Calculated properties

1. film of triclinic In$_4$Sn$_3$O$_{12}$(01$\bar{1}$) on hexagonal MoTe$_2$(0001): r2SCAN+rVV10 with HSE06 band edges valence offset (film less substrate) -2.53 eV, conduction offset (film less substrate) -0.95 eV
2. La$_4$Co$_3$Al$_{16}$ (No. 123): DFT-r2SCAN shear modulus 65.5 GPa, Young's modulus 157 GPa, Poisson ratio 0.20, density 4.44 g/cm³, hydrostatic bulk modulus 85.5 GPa, universal anisotropy index 0.07
3. Na$_3$PtIn$_3$O$_8$ (No. 166): DFT-r2SCAN formation energy -1.66 eV/atom
4. Y$_2$AuZn$_3$Al$_4$ (No. 115): DFT-r2SCAN field gradient Vzz (Y) 3.29 ×10²¹ V/m², field gradient's asymmetry (Y) 0.07
5. α-Sr$_3$(PO$_4$)$_2$, substitutional Y on the Sr site (YSr), site 3a at 0 0 0, in the growth that favours it most: r2SCAN with HSE06 band edges formation energy with Fermi level in mid gap 0.31 eV
6. C$_6$H$_4$Br$_2$O$_2$S (No. 9): r2SCAN+rVV10 volume 13.3 Å³/atom [expt.: volume 13.84 Å³/atom (173 K, diffraction)]
7. Sc2AgGa (Fm-3m), Pt substituting for Ga, 1 in 8: DFT-PBEsol density of states within about 0.4 eV of the Fermi level 0.817 states/eV per atom
8. Zr$_3$C$_2$Bi (No. 194): DFT-r2SCAN interband ε2 (0.5 eV) 60, interband ε2 (0.75 eV) 36, interband ε2 (1 eV) 25, interband ε2 (1.25 eV) 24, interband ε2 (1.5 eV) 24, interband ε2 (2 eV) 14
9. Ni$_2$Rh$_3$Ir$_2$ (No. 2): DFT-r2SCAN states at the Fermi level per eV per atom of its element (Ni 3d) 1.27, states at the Fermi level per eV per atom of its element (Rh 4d) 1.21, states at the Fermi level per eV per atom of its element (Ir 5d) 1.21
10. HgZn$_3$Se$_4$ (No. 31): r2SCAN + SOC undoped Seebeck coefficient (600 K) -714 μV/K, undoped Seebeck coefficient (900 K) -474 μV/K
11. CdSn$_2$S$_3$ (No. 44): r2SCAN+rVV10 shifted to the HSE06 gap calculated onset above band gap 0.55 eV, onset of direct absorption at 10 per μm 2.23 eV, direct absorption at 589 nm 7.7 per μm, efficiency of an ideal solar cell 0.5 μm thick by direct absorption 16.5 %
12. MgRu2Sb2 (I4/mmm): DFT-r2SCAN absorption of a small sphere in water (400 to 700 nm) 15 μm²/μm³, absorption of a small sphere in water (700 to 1350 nm) 6.2 μm²/μm³
13. In0.5Ga0.5Sb/InSb on In0.8125Ga0.1875Sb(001): HSE06 + SOC (remark: a layer has next to no gap) electron barrier from the first layer into the second 0.065 eV, hole barrier from the first layer into the second 0.033 eV, calculated first layer's gap 0.001 eV, calculated second layer's gap 0.100 eV
14. Hf$_2$CAs (No. 194): optPBE-vdW formation energy -1.02 eV/atom
15. CaYPd$_6$ (No. 187): DFT-r2SCAN resistivity times mean free path along worst axis 21.3 ×10⁻¹⁶ Ω m²
16. TiVAl$_2$ (No. 123): DFT-r2SCAN states at the Fermi level per eV per atom of its element (Ti 3d) 0.58, states at the Fermi level per eV per atom of its element (V 3d) 0.80, states at the Fermi level per eV per atom of its element (Al 3p) 0.16